Calculated properties

[r2SCAN] YScRh (space group P2₁/m): unscreened plasma energy of free electrons = 2.91 eV, least unscreened plasma energy over polarisations = 2.46 eV, lowest plasmon = 11.35 eV, plasmonic quality −ε1/ε2 at 633 nm = 0.13, sunlight absorbed by an opaque piece = 48 %, daylight through a 10 nm film = 33 %
[r2SCAN] Na₃Ca₃InP₄ (space group P6₃mc): rms displacement at 298 K (P, c) = 0.115 Å, rms displacement at 298 K (P, perpendicular to c) = 0.118 Å
[r²SCAN+rVV10] orthorhombic PdSe₂: electrons per atom (filled shells, Pd 4d) = 9.0, band centre from the Fermi level (filled shells, Pd 4d) = -3.42 eV, electrons per atom (filled shells, Se 4p) = 4.2, band centre from the Fermi level (filled shells, Se 4p) = -4.38 eV
[r2SCAN] Nb₄InC₂As (space group P6̄m2): formation energy = -0.63 eV per atom
[Boltzmann equation in r²SCAN] Cu₂MgGeTe₄ (space group I4̄2m): share of the lattice thermal conductivity that is tunnelling between modes at 300 K by the Boltzmann equation in r2SCAN = 1.29 %, ratio of the best direction's lattice thermal conductivity to the worst's at 300 K by the Boltzmann equation in r2SCAN = 1.23, lattice thermal conductivity in its worst direction at 300 K by the Boltzmann equation in r2SCAN = 5.51 W/(m K), mean width of the phonons, as a share of their frequency, in r2SCAN at 300 K = 1.4 %, mean lattice thermal conductivity at 300 K by the Boltzmann equation in r2SCAN = 6.38 W/(m K)
[r2SCAN] V₂Mn₂₁C₆ (space group P1): magnetisation = 0.20 T, spin polarisation at Fermi level = -11 %
[HSE06] InGa₅Al₂As₈ (space group C2), pressure: 3 GPa: lattice constant a = 8.009 Å, lattice constant b = 11.31 Å, lattice constant c = 8.011 Å, density = 5.110 g/cm³, mean distance to the nearest neighbour = 2.435 Å, shortest distance from Ga to its first shell of neighbours = 2.406 Å
[PBEsol] Ta₂MnFe₃ (space group P6₃/mmc): density = 12.98 g/cm³, energy above competing phases = -1 meV/atom, states at Fermi level = 1.28 per eV per atom
[HSE12+SOC] B2 AuMg (space group Pm-3m), +0.75% biaxial strain in the (001) plane (remark: doubtful: the k-mesh, or the interpolation on it, may be too coarse): lowest optical phonon at the zone centre (negative if imaginary) = 198.4 cm⁻¹
[HSE06] Sc2Br3Cl (space group C2/m): calculated least direct gap = 0.89 eV
[r2SCAN] SrEr2S4 (space group Pnma): electrons per atom (filled shells, Er 5d) = 1.8, electrons per atom (filled shells, S 3p) = 4.9, band centre from the valence band top (filled shells, S 3p) = -1.86 eV
[HSE06] ilmenite-type LiNbO₃, Zn_Nb, Zn doping level: 12.5%: calculated gap between filled and empty levels = 2.596 eV, net spin moment of the cell = 3 μB, largest spin moment on one atom = 0.860 μB
[r²SCAN+U] Sr₂GdUO₆ (space group Fm3̄m): nearest neighbours (U–O) = 2.13 Å, nearest neighbours (Gd–O) = 2.23 Å, nearest neighbours (Sr–O) = 3.08 Å
[r²SCAN+rVV10] FrCeS₂ (space group R3̄m): nearest neighbours (Ce–S) = 2.88 Å, nearest neighbours (Fr–S) = 3.58 Å
[r2SCAN] stillwellite-type BaBPO₅, temperature: 600 K: frequency below which heat is carried (50%) = 77 cm-1, frequency below which heat is carried (90%) = 702 cm-1
[r2SCAN] Bi₂(SO₄)₃ (space group R3̄c): energy above hull = 40 meV/atom, cohesive energy = 4.22 eV/atom, density = 3.96 g/cm³, formation energy with spin-orbit coupling = -1.358 eV/atom [experiment: Bi2(SO4)3 (phase not stated): density = 5.08 g/cm³, formation enthalpy = -607.1 kcal/mol (298 K)]
[r²SCAN+rVV10] Hg3ZnS4 (space group P-43m), at 300 K: median free path (heat carriers) = 4.9 nm, median speed (heat carriers) = 1.2 km/s, median lifetime (heat carriers) = 2.9 ps
[HSE06] BaCdAgGe₂ (space group I4̄m2): calculated band gap = 0.00 eV
[r2SCAN] SrCuAuSi₂ (space group I4̄m2): electrons per atom (filled shells, Cu 3d) = 9.7, band centre from the Fermi level (filled shells, Cu 3d) = -3.19 eV, electrons per atom (filled shells, Au 5d) = 9.6, band centre from the Fermi level (filled shells, Au 5d) = -5.53 eV, electrons per atom (filled shells, Si 3p) = 3.4, band centre from the Fermi level (filled shells, Si 3p) = -3.20 eV
[r2SCAN] Rb₂CuV₂O₄(PO₄)₂ (space group P2₁/c), temperature: 300 K: lattice thermal conductivity = 0.91 W/(m K), isotopically pure lattice thermal conductivity = 0.91 W/(m K), lattice thermal conductivity in 100 nm grains = 0.85 W/(m K), lattice thermal diffusivity = 0.44 mm²/s, isochoric heat capacity = 2.04 MJ/(m³ K)
[r²SCAN+D3(BJ)-ATM] Ir3WO8 (space group Immm): volume = 10.8 Å³ per atom
[PBEsol+SOC] SrCa₂Te₃ (space group P3̄m1): mean electron effective mass = 0.35 electron masses
[r²SCAN with HSE06 band edges] post-titanite CaGe₂O₅, Co_Ge, 4e site at (0, 0, 0.25), most favorable growth conditions for the defect: formation energy with Fermi level in mid gap = 0.68 eV
[r2SCAN] BaNi₄P₂ (space group R3̄m): absorption of a small sphere in water (400 to 700 nm) = 25 μm²/μm³, absorption of a small sphere in water (700 to 1350 nm) = 6.6 μm²/μm³
[r2SCAN] Ba₃Zn₃Ga₂ (space group Cmcm): reflectance (450 nm) = 45 %, reflectance (550 nm) = 47 %, reflectance (633 nm) = 43 %, reflectance (650 nm) = 44 %
[r2SCAN] NaC₄N₃ (space group P1̄): calculated band gap = 3.98 eV
[r²SCAN+rVV10] amorphous SiMgPOx (Si:Mg:P = 58:21:21) (remark: a learned potential made the glass): harmonic heat capacity (500 K) = 0.982 J/(g K), harmonic heat capacity (600 K) = 1.04 J/(g K)
[HSE06] NdSe₂ (space group P2₁/c) (remark: 4f levels left out): calculated band gap = 0.43 eV
[r2SCAN] RbLaCuO₃ (space group C2/m): electron density of states mass = 7.4 m_e, effective density of conduction states at 300 K = 5.1e+20 per cm³, distance to the next conduction band of its spin = 0.00 eV, hole mass = 0.84 m_e, hole density of states mass = 6.0 m_e, effective density of valence states at 300 K = 3.7e+20 per cm³
[HISS+SOC] (100)-oriented TiW₂NbO₈ surface (space group Cmmm), film thickness 10.1 Å: work function = 3.83 eV
[r2SCAN] Ti₄Ga₅Al (space group P4/m): permittivity at 633 nm (ε1) = 4.2, permittivity at 633 nm (ε2) = 21
[HSE06] Co₂B (space group I4/mcm), -0.8% biaxial strain parallel to (001): density of states within about 0.2 eV of the Fermi level = 0.183 states/eV per atom, spin polarisation near the Fermi level = -25.45 %, largest spin moment on one atom = 1.641 μB, energy relative to the unstrained cell = 1.463 meV/atom, mean in-plane stress, positive in tension = -3.996 GPa [experiment: unstrained Co2B (tetragonal I4/mcm): ordered moment = 0.76 μB (for Co, magnetization)]